Calculated properties

| Crystal | Symmetry | Theory | Result | measured |
|---|---|---|---|---|
| Mg3Ni3PdO8 | R-3m, #166 | HSE06 | computed least direct gap 3.61 eV | - |
| wöhlerite (Na2Ca4ZrNbSi4O17F) | - | r²SCAN | computed least direct gap 4.53 eV | - |
| BaIBr | Pnma, #62 | HSE06 | computed least direct gap 4.44 eV; computed band gap with spin-orbit coupling 4.15 eV; computed least direct gap with spin-orbit coupling 4.15 eV | band gap = 5.58 eV (measured exciton peak), optical gap = 5.3 eV (78 K) |
| BaMg2Cl6 | P-31m, #162 | HSE06 | computed least direct gap 7.00 eV; computed band gap with spin-orbit coupling 6.95 eV | - |
| SrLaAsTe | R3m, #160 | HSE06 | computed least direct gap 1.81 eV; computed band gap with spin-orbit coupling 1.13 eV | - |
| LiGdO2 | P2_1/c, #14 | HSE06 | computed least direct gap 5.33 eV | - |
| Li4PtHfO6 | C2, #5 | HSE06 | computed least direct gap 4.20 eV; computed band gap with spin-orbit coupling 4.07 eV; computed least direct gap with spin-orbit coupling 4.15 eV | - |
| Ag3Sc3ZrSe8 | R-3m, #166 | HSE06 | computed least direct gap 1.75 eV; computed band gap with spin-orbit coupling 1.44 eV; computed least direct gap with spin-orbit coupling 1.61 eV | - |
| TlCdSeCl | P3m1 | HSE06 | computed least direct gap 2.41 eV; computed band gap with spin-orbit coupling 2.19 eV; computed least direct gap with spin-orbit coupling 2.30 eV | - |
| Cu3MnSe2S2 | Cmm2, #35 | HSE06 | computed least direct gap 0.57 eV | - |
| Tl5BiSe4 | C2/m, #12 | HSE06 | computed least direct gap 0.96 eV; computed band gap with spin-orbit coupling 0.43 eV; computed least direct gap with spin-orbit coupling 0.68 eV | - |
| Rb2CmNb2O7 | Cmcm | HSE06 | computed least direct gap 0.70 eV | - |
| SrCmVO4 | Aem2, #39 | HSE06 | computed least direct gap 2.55 eV; computed band gap with spin-orbit coupling 2.47 eV | - |
| Y2SnS4 | C2/m | r²SCAN+rVV10 | computed least direct gap 1.67 eV; computed band gap with spin-orbit coupling 1.08 eV | - |
| RbIr(PO4)2 | R-3, #148 | HSE06 | computed least direct gap 1.20 eV | - |
| Sr3AcO3N | Immm, #71 | PBE0 | computed least direct gap 2.19 eV; density 6.27 g/cm³; energy above competing phases 35 meV/atom | - |
| Lu2ZrO5 | Cmc21 | r²SCAN0 | computed least direct gap 7.04 eV; density 7.30 g/cm³; energy above competing phases 38 meV/atom | - |
| TlPuBr4 | C2/m, #12 | HSE06 | computed least direct gap 2.91 eV | - |
| Al2SiO5 | C2/c, #15 | SCAN | computed least direct gap 6.91 eV | Al2SiO5 (Pnma): band gap = 9.1 eV (single crystal, XPS valence edge plus core-level electron energy loss onset) |
| InNpCl5 | C2/c, #15 | r²SCAN+rVV10 | computed least direct gap 1.39 eV; computed band gap with spin-orbit coupling 1.33 eV | - |
| CsRbPbSnBi2 | P2_12_12_1, #19 | HSE06 | computed least direct gap 1.58 eV; computed band gap with spin-orbit coupling 1.24 eV | - |
| C38H22Br2N2O6Zn | P-1, #2 | r²SCAN+rVV10 | computed least direct gap 1.63 eV | - |
| CsRbHBr3 | Cmcm | HSE06 | computed least direct gap 5.13 eV; computed band gap with spin-orbit coupling 5.01 eV; computed least direct gap with spin-orbit coupling 5.01 eV | - |
| CdI2 | P-3m1, #164 | HSE06 | computed least direct gap 3.35 eV; computed band gap with spin-orbit coupling 2.85 eV; computed least direct gap with spin-orbit coupling 3.10 eV | CdI2 (4-layer polytype, P-3m1): smallest direct gap = 3.6 eV (film, 150 nm, 295 K, optical absorption), band gap = 2.93 eV (film, 250 nm, 295 K, optical absorption) |